r²SCAN+rVV10 gives TmOI (space group P4/nmm) (at 300 K) a cubic forces at classical thermal displacements percent of harmonic of 14, a four phonon percent of heat carrying phonons scattering of 11 and a tunnelling percent of conductivity of 2. r²SCAN predicts that double perovskite BiKCs2F6 has an energy above hull of 5 meV/atom, a cohesive energy of 3.83 eV/atom, a density of 4.73 g/cm³ and a formation energy with spin-orbit coupling of -2.795 eV/atom. r²SCAN+rVV10 shifted to the HSE06 gap predicts that Cs2Na3Cl5 (space group Immm) has an onset of direct absorption at 1 per μm of 5.91 eV, a theoretical onset above band gap of 0.13 eV, an onset of direct absorption at 10 per μm of 6.99 eV, a direct absorption at 589 nm of 0.00 per μm and an efficiency of an ideal solar cell 0.5 μm thick by direct absorption of 0.0 %. r²SCAN predicts that ordered Ba1.5Sr0.5N2Br (space group P1, no. 1) has a lowest optical phonon at the zone centre (negative if imaginary) of 61.20 cm⁻¹. r²SCAN predicts that Ru5Ti4Mg (space group P4/mmm, no. 123) has an absorption of a small sphere in water (400 to 700 nm) of 7.0 μm²/μm³ and an absorption of a small sphere in water (700 to 1350 nm) of 4.7 μm²/μm³. r²SCAN + SOC predicts that rhodochrosite (MnCO3) (space group R-3c) has a magnetic anisotropy constant of -0.13 MJ/m³ and a magnetic anisotropy energy of -0.042 meV per magnetic atom. r²SCAN gives Al4Ni3Mn (space group Pmmm, no. 47) a volume of 12 Å³/atom. r²SCAN+rVV10 gives the 119Sn Mössbauer spectrum of SnZnTl2S4 (space group I-42m, no. 121) an isomer shift against CaSnO3 or SnO2 (Sn) of 1.37 mm/s, a quadrupole splitting (Sn) of 0.44 mm/s, a field gradient Vzz (Sn) of -5.32 ×10²¹ V/m² and a field gradient's asymmetry (Sn) of 0.00. r²SCAN with HSE06 band edges predicts that Ca_La in La2Se3O9 (space group Pnma, no. 62) has a transition level above valence band (0/-1) of 1.05 eV and a transition level below conduction band (0/-1) of 4.00 eV. r²SCAN gives FeGa2Si (space group P63/mmc) a lowest optical phonon at the zone centre (negative if imaginary) of 96.64 cm⁻¹. r²SCAN gives CsIS3 (space group R3m, no. 160) (remark: doubtful) a mean electronic relative permittivity of 5.494 and a long-wavelength refractive index (mean over directions) of 2.344. r²SCAN+rVV10 gives a-SiAlLaBOxNy (Si:Al:La:B = 54:26:14:6, O:N = 55:45) (remark: a learned potential made the glass) an electronic dielectric constant of 3.44 and a static dielectric constant of 9.76. r²SCAN predicts that Nd3MnAlS7 (space group P63) (at 300 K) has a frequency below which heat is carried (50%) of 36 cm-1 and a frequency below which heat is carried (90%) of 76 cm-1. r²SCAN predicts that Al2Ni2La (space group P4/nmm, no. 129) has a permittivity at 633 nm (ε1) of -7.2 and a permittivity at 633 nm (ε2) of 17. r²SCAN predicts that Ga2Fe3 (space group C2/m, no. 12) has a largest atomic moment of 2.67 μB, a magnetisation of 1.38 T, a size of the spin polarisation at Fermi level of 45 % and a lead of parallel spins over the best other order of 70.4 meV per magnetic atom. r²SCAN predicts that GaMgF5 (space group C222_1, no. 20) has a nearest neighbours (Ga–F) of 1.84 Å and a nearest neighbours (Mg–F) of 1.93 Å. r²SCAN+U+rVV10 predicts that MnFe2Br8 (space group C2/m) has a net moment of 0.0 μB/atom. r²SCANh predicts that Cu2AgCs3Te2S (space group Cmcm, no. 63) has a theoretical least direct gap of 2.58 eV, a density of 4.18 g/cm³ and an energy above competing phases of 34 meV/atom. r²SCAN + SOC predicts that PaIrSn (space group F-43m) has a valence spin splitting of 380 meV and a conduction spin splitting of 0.00 meV. r²SCAN predicts that ZnNb3C (space group Cmcm, no. 63) has an interband ε2 (3 eV) of 15 and an interband ε2 (5 eV) of 9.5. r²SCAN+U gives InMnMgO4 (space group P4_122, no. 91) a distance to the next valence band of its spin of 0.00 eV. G₀W₀@r²SCAN (with r²SCAN's spin-orbit coupling added) predicts that MgNaSb (space group P4/nmm, no. 129) has a theoretical least direct gap by G0W0 with spin-orbit coupling of 1.98 eV and a theoretical excess of the least direct gap over the band gap by G0W0 with spin-orbit coupling of 0.13 eV. PBEsol gives neutral Rh_Ta in NiRh2Ta (space group P4/mmm, no. 123) (supercell of 32 atoms) a density of states within about 0.4 eV of the Fermi level of 0.880 states/eV per atom, a spin polarisation near the Fermi level of -8.50 %, a net spin moment of the cell of 5.497 μB and a largest spin moment on one atom of 0.782 μB. r²SCAN gives K2FeP2S6 (space group P21/c) a volume of 25 Å³/atom. In experiments on K2FeP2S6 (P21/c), the volume is 24.28 Å³/atom (diffraction).